## SnSiO4 [P21]
DFT (r2SCAN) results
formation enthalpy: -2.33 eV/atom

## Sc7Pt2Te2 [Imm2]
DFT (r2SCAN) results
Drude plasma energy ħΩ_p: 2.07 eV
root-mean-square Fermi velocity: 2.20 ×10⁵ m/s
λ × ρ0: 27.9 ×10⁻¹⁶ Ω m²
lowest plasma frequency ωp: 0.72 eV
plasma frequency along the direction where it is highest: 3.34 eV
figure of merit ρλ along the optimal transport axis: 11.2 ×10⁻¹⁶ Ω m²

## YHf2N3 [P-3m1]
DFT (r2SCAN) results
phonon energy at which the cumulative resistivity at 77 K reaches 50% of its total: 17 meV

## ReSbO6 [P21/m]
DFT (r2SCAN) results
density-of-states mass of conduction electrons: 1.9 m₀
CB effective density of states at room temperature: 6.8e+19 cm^-3
CB1–CB2 separation: 0.15 eV
effective mass (holes): 4.9 m₀
hole DOS effective mass: 8.2 m₀
effective density of states in the valence band at room temperature: 5.9e+20 cm^-3

## Ag2CdGeTe2Se2 [C2], H_i
r2SCAN+rVV10 with HSE06 band edges results
(+1/-1) defect level above the top of the valence band: 0.68 eV
(+1/-1) defect level below the bottom of the conduction band: 0.11 eV

## Fe2AlB2 [Cmmm]
DFT (r2SCAN) results
volume per atom: 9.1 Å^3/atom
measured: volume 9.28 Å³/atom (diffraction)

## LaPdAl [P-62m]
DFT (r2SCAN) results
C11: 106 GPa
C12: 54.6 GPa
C13: 70.2 GPa
C33: 156 GPa
C44: 42.8 GPa

## BaRhAsF [P4/nmm]
DFT (r2SCAN) results
remark: metallic, and in good metals electrons carry most of the heat
Pugh's ratio B/G: 2.11
longitudinal acoustic velocity: 4.19 km/s
S-wave velocity VS: 2.26 km/s
Debye velocity: 2.52 km/s
Debye temperature: 273 K
minimal lattice thermal conductivity (k_min): 0.64 W/mK

## NaCaHgSb [F-43m]
hybrid DFT (HSE06) results
calculated band gap: 0.68 eV

## Sc2SiP [Cmcm]
DFT (r2SCAN) results
Drude plasma energy ħΩ_p: 3.04 eV
root-mean-square Fermi velocity: 4.67 ×10⁵ m/s
λ × ρ0: 25.8 ×10⁻¹⁶ Ω m²
lowest plasma frequency ωp: 2.42 eV
plasma frequency along the direction where it is highest: 3.84 eV
figure of merit ρλ along the optimal transport axis: 15.5 ×10⁻¹⁶ Ω m²

## CdC2O4 [P21/c]
DFT (r2SCAN) results
highest longitudinal-optic (LO) polar mode frequency: 1741 cm-1

## tripod kagome Gd3Mg2Sb3O14
DFT (r2SCAN) results
density-of-states mass of conduction electrons: 0.32 m₀
CB effective density of states at room temperature: 4.6e+18 cm^-3
energy of the next same-spin conduction band above the lowest conduction band: 1.17 eV
spin splitting between the conduction band edges: 0.02 eV
effective mass (holes): 1.7 m₀
hole DOS effective mass: 2.0 m₀

## Al17O21N3 [P1], Al vacancy, site 1a at 0.0 1.0 0.51
hybrid DFT (HSE06) results
(-2/-3) defect level above the top of the valence band: 2.07 eV
(-2/-3) defect level below the bottom of the conduction band: 3.80 eV

## film of Ti2AlC (0001) on YTaO4 (010)
r2SCAN+rVV10 results
remark: this method failed a lab check: work of separation
separation work: 2.40 J/m²

## magnesium gallium sulfide [C2/c]
r2SCANh results
calculated band gap: 3.31 eV

## BaEuHgTe3 [Cmcm]
r2SCAN+rVV10 results
Hg–Te nearest-neighbor distance: 2.82 Å
Eu–Te nearest-neighbor distance: 3.24 Å
Ba–Te nearest-neighbor distance: 3.49 Å

## TlCr3S5 [C2/m], at 300 K
DFT (r2SCAN) results
lattice thermal conductivity along the a axis within a single 100 nm grain: 0.97 W/mK
grain-interior phonon thermal conductivity parallel to b at 100 nm grain size: 5.6 W/mK
lattice thermal conductivity along the c axis within a single 100 nm grain: 1.6 W/mK

## PrAuGe [P63mc]
PBEsol+U results
D(E) averaged from about 0.2 eV below to about 0.2 eV above EF: 0.265 states/eV per atom
spin polarisation near the Fermi level: 61.41 %
maximum local spin moment: 1.991 Bohr magnetons

## BaSrAu3Al4As [Pmm2], SL with (m, n) = (1, 1)
DFT (LDA) results
remark: doubtful: it includes the strain energy of another functional's geometry
formation enthalpy: -0.67 eV/atom

## Ca3InGa2 [P4/mmm]
DFT (r2SCAN) results
Ca–Ga nearest-neighbor distance: 3.16 Å
Ca–In nearest-neighbor distance: 3.31 Å

## Ra2La3Cu2AmO10 [Amm2]
r2SCAN+U results
hull distance: 54 meV atom⁻¹
volumetric mass density: 8.41 g/cm^3
ΔEf with SOC: -2.855 eV/atom

## CdSnSbAs [Cc], electron carriers
HSE06 + spin-orbit coupling results
(S²σ/τ)_max at room temperature: 0.49 ×10¹⁰ W/(m K² s)
(S²σ/τ)_max at T = 600 K: 1.6 ×10¹⁰ W/(m K² s)
(S²σ/τ)_max at T = 900 K: 5.0 ×10¹⁰ W/(m K² s)

## CaZrP2 [R-3m]
DFT (r2SCAN) results
ε′(633 nm): 3.2
imaginary part of the dielectric function at 633 nm: 15

## GeRuTe [P21/c]
DFT (r2SCAN) results
effective mass of electrons at an angle of 12° to the crystallographic c axis: 0.60 m₀
me* at 12° from the (100) plane normal: 0.65 m₀
electron mass parallel to the b-axis: 1.8 m₀